Within r²SCAN+rVV10, AlInMgS4 in P3m1, #156 is found to have an average volume per atom of 22.0 Å³/atom.
La5NO2S4 in C2/m, #12 was studied in DFT-PBEsol, where its average volume per atom equals 21.3 Å³/atom.
Within DFT-r2SCAN, Sc2Ir6B in Fm-3m is found to have an average volume per atom of 14.3 Å³/atom.
neodymium phosphate in P21/c, #14 was studied in PBE+D3, where its average volume per atom equals 12.3 Å³/atom. In the lab, NdPO4 (P21/c) shows a volume of 12.14 Å³/atom (diffraction).
FeAgRbF6 in Imma, #74 was studied in r²SCAN+U, where its average volume per atom equals 16.2 Å³/atom.
Within r²SCAN+U, MgCu2O4 in I41/amd, #141 is found to have an average volume per atom of 11.2 Å³/atom.
Within PET-OMAD-S (machine-learned potential), BaY4In5 in P4/mmm is found to have an average volume per atom of 27.3 Å³/atom.
Within DFT-r2SCAN, PdWTa2 in P4/nmm, #129 is found to have an average volume per atom of 16.6 Å³/atom.